{"compound": "cubic Ca₃PCl₃", "method": "r²SCAN", "volume [Å3/atom]": 26.2, "expt.": "volume 26.22 Å³/atom (diffraction)"}
{"compound": "Ca₂CrSbO₆", "space_group": "C2/m", "method": "PET-OMat-S (machine-learned potential)", "Hill-averaged shear modulus G_H [GPa]": 79.48, "modulus of elasticity (Hill average) [GPa]": 203.4, "isotropic Poisson ratio (VRH)": 0.280, "polycrystalline longitudinal sound velocity [km s⁻¹]": 7.334, "transverse acoustic velocity v_T in polycrystalline form [km s⁻¹]": 4.057, "Debye temperature derived from elastic moduli [K]": 587.3}
{"compound": "PaAs₂", "space_group": "P4/nmm", "method": "r²SCAN+rVV10", "E_f [eV/atom]": -1.07}
{"compound": "YIr₄In", "space_group": "F-43m", "method": "HSE06", "computed E_gap [eV]": 0.00}